LaRh(BO3)2 (R-3) by r²SCAN => energy above the convex hull 43 meV per atom, E_coh 6.39 eV atom⁻¹, ρ 5.27 g/cm³
orthorhombic Zr₃CuO (Cmcm) by r²SCAN => superconducting energy gap 0.68 meV, relative width of the superconducting gap distribution 52 %, London length λ_L 85 nm, superconducting coherence length 50 nm, electronic heat capacity coefficient renormalised by electron-phonon coupling 15 mJ/(K² mol of formula units), total DOS at the Fermi level (both spins) 0.74 per eV per atom
Mg14ZrCu (Amm2) by r²SCAN => CIELAB lightness 91, CIELAB a* (+ red, − green) 1, CIELAB b* 0.00, colour coordinate C* (CIELAB) 1
Mn2CoSn (Imm2) by r²SCAN => magnitude of the Co spin magnetic moment with spin-orbit coupling 1.81 Bohr magnetons
monoclinic MnPaTiO₆ (C2/c) by r2SCAN+U => average Bader volume of Mn 9.2 Å³, average Bader volume of Pa 15.7 Å³, average Bader volume of Ti 7.0 Å³, average Bader volume of O 12.9 Å³
(101)-oriented triclinic Zr₄Mo₇SeO₃₂ surface (P1) by r²SCAN => specific surface energy 0.64 J/m2
tetragonal Zr₈C₄O (P-4m2) by r²SCAN => α_V/3 at 300 K 6.3 10⁻⁶/K, linear thermal expansivity α averaged over the range 300–1000 K 7.2 10⁻⁶/K, mean linear CTE at 300 K (full QHA) 6.5 10⁻⁶/K, mode-averaged Grüneisen parameter ⟨γ⟩ at T = 300 K 1.40, thermal pressure slope α_V·K_T at 300 K 3.1 MPa/K, relative volume increase due to zero-point motion 0.48 % of volume
orthorhombic Sc₂Cu₂Ge₃ (Cmcm) by r²SCAN => interband ε_2 averaged over 800–2500 nm 27
monoclinic Sr₂Cu₂TiSe₅ (C2/m) by r²SCAN => average volume per atom 22.9 Å^3/atom
ScSiSe3 (R-3) by r2SCAN+rVV10 => energy above the convex hull 0.0 meV per atom, E_coh 4.64 eV atom⁻¹, ρ 4.24 g/cm³
Ba2IrCu (R3m) by LDA (remark: doubtful) => average v_F 2.971 10⁵ m/s
tetragonal CoNi₉Ge₂ (P4/mmm) by r²SCAN => average volume per atom 10.9 Å^3/atom
monoclinic CaMn₃Al₉ (C2/m) by r2SCAN, with independent particles => k (film, λ = 248 nm) 2.91, real part of the film's complex refractive index at 248 nm 1.56
fluorite-type PrH₂(110) deposited on 2H-AgAlO₂(10-10) by r2SCAN+rVV10 with HSE06 band edges (remark: this method failed a lab check: a barrier's change between two metals on one substrate; 4f levels left out) => E_c − E_F at the interface 0.53 eV, E_F − E_v at the interface 2.35 eV
monoclinic BiTeI (P2₁/m), antisite I on the Te sublattice, assuming phase equilibrium with the bulk decomposition products by r2SCAN+rVV10 with HSE06 band edges => energy of formation for net charge +1 with the electron chemical potential at the VBM -0.61 eV, energy of formation for net charge -1 with the electron chemical potential at the VBM 2.33 eV
Na4OBr2 (I4/mmm) by optPBE-vdW => average volume per atom 22.0 Å^3/atom; vs measured: volume = 21.77 Å³/atom (diffraction)
AuAg₄, (110) thin film, film thickness ~9 Å, {210}-oriented with respect to the parent cubic axes by r²SCAN => work function 4.16 eV
tetragonal ZrInAl (I4₁/amd) by r²SCAN => ρλ along the worst axis 35.9 ×10⁻¹⁶ Ω m²
Sn3F8 (P21/c) by r2SCAN+rVV10 => c_v at 298 K 0.470 kJ/(kg K)
CaMgCu2Ga2 (P-3m1) by r²SCAN => N(E_F) 0.34 per eV per atom
Ti2Ni (Fd-3m) by r²SCAN => electric field gradient (EFG) V_zz at nickel nuclei 3.24 ×10²¹ V/m², (V_xx − V_yy)/V_zz at the Ni site 0.00, Ni quadrupolar coupling constant C_Q (absolute value) 12.7 MHz, highest Ni NQR frequency 6.35 MHz
amorphous Sb31Se69 by r2SCAN+rVV10 => specific heat capacity in the harmonic approximation at 100 K 0.207 kJ/(kg K), specific heat capacity in the harmonic approximation at 150 K 0.237 kJ/(kg K), specific heat capacity in the harmonic approximation at 200 K 0.250 kJ/(kg K), specific heat capacity in the harmonic approximation at 250 K 0.257 kJ/(kg K), specific heat capacity in the harmonic approximation at 300 K 0.261 kJ/(kg K), specific heat capacity in the harmonic approximation at 400 K 0.265 kJ/(kg K)
cubic SrCaRuH₆ (F-43m) by r2SCAN+D3(BJ) => relative permittivity ε_r (electronic contribution, averaged over directions) 4.194, isotropically averaged refractive index n(λ → ∞) 2.048, signed birefringence (n_ε − n_ω) 0.000
monoclinic AgMn₃O₈ (C2/m), for T = 600 K by r2SCAN+U => lattice thermal conductivity along the a axis within a single 100 nm grain 1.9 W/m-K, κ_L ∥ b (within one 100 nm grain) 2.5 W/m-K, lattice thermal conductivity along the c axis within a single 100 nm grain 1.5 W/m-K